Crystal & Space group & Case & Method & Remark & Result & observed \\
\hline
LaNi$_{2}$Zn$_{4}$ intermetallic & P4$_{2}$/mnm & - & DFT (r2SCAN) & - & absorption of a small sphere in water (400 to 700 nm) 15 μm²/μm³; absorption of a small sphere in water (700 to 1350 nm) 4.9 μm²/μm³ & - \\
Ag$_{3}$ZnAl$_{3}$ intermetallic & R3m & - & DFT (r2SCAN) & - & permittivity at 633 nm (ε1) -20; permittivity at 633 nm (ε2) 35 & - \\
C$_{16}$H$_{14}$F$_{2}$O$_{3}$S & P1 & - & r2SCAN+rVV10 & - & nearest neighbours (C–H) 1.08 Å; nearest neighbours (C–F) 1.35 Å; nearest neighbours (C–C) 1.38 Å; nearest neighbours (C–O) 1.41 Å; nearest neighbours (O–S) 1.49 Å & - \\
CoCu6Al7 & P2/m & - & r2SCAN+rVV10 & - & volume 12.5 Å³/atom & - \\
VB$_{2}$/4H-SiC(000$\bar{1}$) stack & - & - & DFT (r2SCAN) & - & interface energy 1.33 J/m² & - \\
Co2Te3O8 & C2/c & - & r2SCAN+U & - & largest spin moment within a sphere 2.59 μB; best other order less best altermagnet -5.0 meV per magnetic atom & - \\
AlIn$_{2}$As$_{2}$Sb & I$\bar{4}$m2 & - & mBEEF & - & hole mass (harmonic mean over directions) 0.083 m_e & - \\
Hf$_{3}$SiO$_{8}$ & Immm & - & DFT-PBEsol & - & hole mass (harmonic mean over directions) 1.712 m_e; energy of mixing from HfO2 and SiO2 in the P42/mnm structure 100.6 meV/atom & - \\
Ba2PuAmO6 & Fm-3m & - & DFT (r2SCAN) & - & net moment 0.00 μB/atom & - \\
Ga$_{5}$N$_{4}$P & I$\bar{4}$m2 & +0.5% (001) biaxial strain & DFT (r2SCAN) & - & volume 13.0 Å³/atom & - \\
lithium bismuth sulfide (Li$_{3}$BiS$_{4}$) & I$\bar{4}$2m & - & hybrid DFT (HSE06) & - & mean electron mass 0.76 m_e & - \\
thallium cerium cobalt fluoride (TlCeCoF$_{6}$) & P$\bar{3}$1c & - & r2SCAN+U & - & nearest neighbours (Co–F) 2.06 Å; nearest neighbours (Ce–F) 2.32 Å; nearest neighbours (Tl–F) 2.78 Å & - \\
CsGaS2-mC16 & C2/c & electrons & HSE06 + spin-orbit coupling & - & Seebeck coefficient at 900 K (doping 1e+18 per cm³) -712 μV/K; Seebeck coefficient at 900 K (doping 1e+19 per cm³) -514 μV/K; Seebeck coefficient at 900 K (doping 1e+20 per cm³) -320 μV/K & - \\
Ti & P6/mmm & under uniaxial strain of +1% in the [0001] direction, other dimensions fixed & optB88-vdW & - & calculated band gap 0.00 eV & unstrained Ti (P63/mmc): band gap = 0 eV (a metal, no gap) \\
La5O4(TeO3)2Cl3 & C2/m & - & DFT (r2SCAN) & - & field gradient Vzz (Te) -48.7 ×10²¹ V/m²; field gradient's asymmetry (Te) 0.14 & - \\
zirconium sulfide (ZrS) & P4/nmm & at T = 300 K & DFT (r2SCAN) & metallic, and in good metals electrons carry most of the heat; the lattice part leaves out scattering by electrons, so may be too high & lattice thermal conductivity 6.0 W/(m K); isotopically pure lattice thermal conductivity 6.2 W/(m K); lattice thermal conductivity in 100 nm grains 5.2 W/(m K); lattice thermal diffusivity 2.9 mm²/s; isochoric heat capacity 2.10 MJ/(m³ K); heat capacity weighted anharmonic linewidth percent of frequency 2.2 & - \\
Mg3NiO4 & P4/mmm & - & r2SCAN+U & - & shear modulus 128 GPa; Young's modulus 308 GPa & - \\
BaO$_{2}$(001) (I4/mmm) on top of GaSe(0001) (P$\bar{6}$m2) & - & - & r2SCAN+rVV10 with HSE06 band edges & - & valence offset (film less substrate) -0.415 eV; conduction offset (film less substrate) 1.66 eV & - \\
Nb$_{3}$Rb$_{2}$O$_{5}$Cl$_{7}$ & C2/c & - & DFT (r2SCAN) & - & electrons per atom (filled shells, Cl 3p) 5.5; band centre from the valence band top (filled shells, Cl 3p) -1.14 eV & - \\
HfTiTaC2N & P63mc & (10-11) surface & DFT (r2SCAN) & - & surface energy 2.65 J/m2 & - \\
AlZnSbTe & R3m & substitutional O on the Sb site & r2SCAN+rVV10 with HSE06 band edges & - & transition level above valence band (+1/-1) 0.81 eV; transition level below conduction band (+1/-1) 1.24 eV; transition level above valence band (-1/-3) 2.00 eV; transition level below conduction band (-1/-3) 0.05 eV & - \\
KBS$_{2}$ & R$\bar{3}$c & holes & HSE06 + spin-orbit coupling & - & Seebeck coefficient at 600 K (doping 1e+18 per cm³) 637 μV/K; Seebeck coefficient at 600 K (doping 1e+19 per cm³) 439 μV/K; Seebeck coefficient at 600 K (doping 1e+20 per cm³) 246 μV/K; Seebeck coefficient at 600 K (doping 1e+21 per cm³) 83 μV/K & - \\
RbAtCl$_{4}$ & I4/mcm & - & r2SCAN+rVV10 & - & energy of formation -1.17 eV/atom & - \\
yttrium aluminum oxide (YAlO$_{3}$) & P3m1 & -1% (0001) biaxial strain & DFT-PBEsol & - & volume 11.8 Å³/atom & unstrained YAlO3 (P63/mmc): volume = 12.34 Å³/atom (diffraction) \\
MnGa$_{2}$ intermetallic & P4/mmm & non-spin-polarized & DFT (r2SCAN) & - & energy of formation 0.17 eV/atom & - \\
CaSc$_{3}$Cu$_{8}$ intermetallic & P3m1 & - & DFT (r2SCAN) & - & unscreened plasma energy of free electrons 3.73 eV; least unscreened plasma energy over polarisations 3.38 eV; lowest plasmon 12.07 eV; plasmonic quality −ε1/ε2 at 633 nm 0.60; sunlight absorbed by an opaque piece 35 %; daylight through a 10 nm film 34 % & - \\
Cd$_{2}$Tl$_{3}$SbO$_{6}$ & C2/m & - & DFT (r2SCAN) & - & energy above hull 40 meV/atom; cohesive energy 3.48 eV/atom; density 9.32 g/cm³; formation energy with spin-orbit coupling -1.110 eV/atom & - \\
Pr2US5 & Pnma & - & r2SCAN shifted to the HSE06 gap & - & refractive index at long wavelengths 2.68; electronic permittivity 7.16; refractive index at 589 nm 2.95; birefringence at long wavelengths 0.142; birefringence at 589 nm 0.132; onset of direct absorption at 1 per μm 1.72 eV & - \\
Pt$_{2}$NiIn intermetallic & P4/mmm & - & DFT (r2SCAN) & - & reflectance (450 nm) 62 %; reflectance (550 nm) 64 %; reflectance (633 nm) 65 %; reflectance (650 nm) 66 % & - \\
amorphous Si$_{0.575}$N$_{0.425}$:H (27 at.% H, ρ = 2.491 g/cm³) & - & - & r2SCAN+rVV10 & a learned potential made the glass & Young's modulus 137.676 GPa; mean bond length 1.869 Å; formation energy -0.515 eV/atom; pressure 3.922 GPa & - \\
InOF & P4$_{1}$2$_{1}$2 & - & DFT (r2SCAN) & - & energy above hull 54 meV/atom; cohesive energy 4.29 eV/atom; density 6.06 g/cm³ & InOF (Fddd): density = 6.6 g/cm³ \\
Na$_{5}$LiNi$_{2}$C$_{2}$O$_{14}$P$_{2}$ & Pm & - & r2SCAN+U & - & energy above hull 13 meV/atom; density 3.13 g/cm³ & - \\